- Ga7P2As2Sb3 in R3m, on the lattice of In7P2As2Sb3: HSE06 calculated VBM–CBM gap 0.00 eV
- Ba3In2P4 in C2/c: AMSET without the carriers' screening of phonons (r2SCAN's bands fitted to HSE06's, with spin-orbit coupling) n-type carrier mobility at 600 K computed with AMSET 8 cm2/V·s, AMSET power factor at 600 K and optimal electron doping 8.3 μW/(cm K²), S (AMSET, ne = 10¹⁹ cm⁻³, T = 600 K) -444 μV K⁻¹, zT_max (n-type, 600 K, assumed κ_lat) 0.40, electron drift mobility along the second-best axis at T = 600 K from AMSET 6 cm2/V·s, electron POP scattering rate at 600 K (undoped crystal) 259.3 per ps
- LiGdPo2 in R-3m: r2SCAN+rVV10 conduction-band density-of-states effective mass 0.76 m_0, effective density of states at the conduction band edge at 300 K 1.7e+19 cm^-3, energy distance to the next-lowest conduction band with the same spin orientation 0.33 eV, hole effective mass 0.52 m_0, mdh* 1.2 m_0, VB effective density of states at 300 K 3.2e+19 cm^-3
- Cr2GaC in P63/mmc: r2SCANh bulk modulus K 126 GPa; vs experiment: bulk modulus = 188 GPa (MAX phase)
- Ag2AuIn4 in C2/m: LDA formation energy per atom -0.05 eV per atom
- MgHgF6 in R-3: r2SCAN local magnetic moment on Hg 0.60 Bohr magnetons, local magnetic moment on F 0.23 Bohr magnetons
- CaMnF6 in C2/m: r2SCAN+U VB1–VB2 splitting in the spin channel of the VBM 0.02 eV
- Sc2Mo2Ge2C in C2/m: r2SCAN ε2 at 3 eV excluding the intraband (Drude) term 17, ε2 at 5 eV excluding the intraband (Drude) term 11
- Pb2Zn2Se3Te in Cm: PET-OMAD-S (machine-learned potential) bulk modulus K 38 GPa
- δ′-dititanium nitride in I4_1/amd: r2SCAN average volume per atom 12.6 A^3/atom; vs experiment: volume = 12.58 Å³/atom (diffraction)
- stillwellite-type lead borophosphate: r2SCAN E above hull 0.0 meV per atom, cohesive energy Ec 5.61 eV per atom, density 5.73 g/cm3, formation energy per atom including spin-orbit coupling -2.237 eV per atom
- a-Ni83B17 (at.%): r2SCAN (remark: a learned potential made the glass) constant-volume specific heat (harmonic approximation, 500 K) 0.469 kJ/(kg K), constant-volume specific heat (harmonic approximation, 600 K) 0.476 kJ/(kg K)
- V2MoRu in P4/mmm: HSE06 formation energy per atom -0.39 eV per atom
- RbNaS in P4/nmm, +0.5% uniaxial strain along [001]: LDA average volume per atom 25.9 A^3/atom; vs experiment: unstrained RbNaS (P4/nmm): volume = 27.78 Å³/atom (diffraction)
- LaNiSiH in P4/nmm: r2SCAN La 5d PDOS per atom integrated over occupied states 2.1, mean energy of the filled lanthanum 5d states measured from the Fermi level -2.81 eV, La 4f PDOS per atom integrated over occupied states 0.2, mean energy of the filled lanthanum 4f states measured from the Fermi level -2.16 eV, Ni 3d PDOS per atom integrated over occupied states 8.9, mean energy of the filled nickel 3d states measured from the Fermi level -2.34 eV
- PaPuP2 in R-3m: r2SCAN formation energy per atom -1.51 eV per atom